Calculated properties

Al1 Ba3 O5 in I4/mcm, #140 | r2SCAN meta-GGA (remark: has imaginary modes; without LO-TO splitting) | top optical phonon 737 cm-1
orthorhombic La2CoO4 in Cmce, #64 | r2SCAN+U (remark: without LO-TO splitting) | top optical phonon 686 cm-1
Al3 Ga3 N2 Sb4 in P3m1, #156 | r2SCAN meta-GGA (remark: without LO-TO splitting) | top optical phonon 700 cm-1
SnGe4Si in Imm2, at 4.5 GPa | HSE06 hybrid DFT (remark: without LO-TO splitting) | top optical phonon 404 cm-1
Li2O in P42/mnm, -2.4% biaxial strain in the (110) plane | r2SCAN meta-GGA (remark: without LO-TO splitting) | top optical phonon 752 cm-1; vs measured: unstrained Li2O (antifluorite, Fm-3m): highest zone-centre phonon 520 cm⁻¹ (powder, Raman spectroscopy)
O11 Sr4 Zr4 in P1, #1 | r2SCAN meta-GGA (remark: without LO-TO splitting) | top optical phonon 781 cm-1
SrY3Mg4 in P4/mmm | HSE06 hybrid DFT (remark: without LO-TO splitting) | top optical phonon 213 cm-1
Ag2 Ru1 W1 in Amm2, #38 | PET-OMat-S (machine-learned potential) (remark: without LO-TO splitting) | top optical phonon 215 cm-1
PoSe2 in C2/m | rVV10 (remark: without LO-TO splitting) | top optical phonon 156 cm-1
Ag1 Cu3 Mg1 Sn1 in R3m, #160 | PET-OMAD-S (machine-learned potential) (remark: without LO-TO splitting) | top optical phonon 292 cm-1
Hf1 Lu1 N1 in P-6m2, #187, lattice parameters set to ScHfN values | HSE06 hybrid DFT (remark: without LO-TO splitting) | top optical phonon 604 cm-1
F3 In1 Mg1 in C2/m, #12 | r2SCAN+rVV10 (remark: without LO-TO splitting) | top optical phonon 538 cm-1
ZnHg3S4 in R3m | MACE-MPA-0 (machine-learned potential) (remark: without LO-TO splitting) | top optical phonon 290 cm-1
WTa2Mo3 in Cmm2 | HSE06 hybrid DFT (remark: without LO-TO splitting) | top optical phonon 257 cm-1
Ir2 Rh1 Ta3 Zr6 in Cmmm, #65, +2.25% (100) biaxial strain | PET-OMAD-S (machine-learned potential) (remark: without LO-TO splitting) | top optical phonon 199 cm-1
tetragonal Ba2MgSi2O7 | r2SCAN meta-GGA (remark: without LO-TO splitting) | top optical phonon 983 cm-1
Co6 In4 Mn1 V1 in C2/m, #12 | SevenNet-0 (machine-learned potential) (remark: without LO-TO splitting) | top optical phonon 270 cm-1
L12 CrPt3, +0.75% (001) biaxial strain | PET-OMat-S (machine-learned potential) (remark: without LO-TO splitting) | top optical phonon 198 cm-1
Tl2WBr6 in I4/m | PET-OMAD-S (machine-learned potential) (remark: without LO-TO splitting) | top optical phonon 215 cm-1
Nb5 Ru1 in Cmmm, #65 | PET-OMat-S (machine-learned potential) (remark: without LO-TO splitting) | top optical phonon 247 cm-1
Ag3 F4 in I-42d, #122 | r2SCAN meta-GGA (remark: without LO-TO splitting) | top optical phonon 345 cm-1
As1 Pt5 Sc1 in P4/mmm, #123 | DFT (PBEsol) (remark: without LO-TO splitting) | top optical phonon 271 cm-1
beta-Bi2Ti4O11 | HSE06 hybrid DFT (remark: without LO-TO splitting) | top optical phonon 918 cm-1
NiCuIn4 in P4/mmm, at 1.5 GPa | HSE06 hybrid DFT (remark: without LO-TO splitting) | top optical phonon 194 cm-1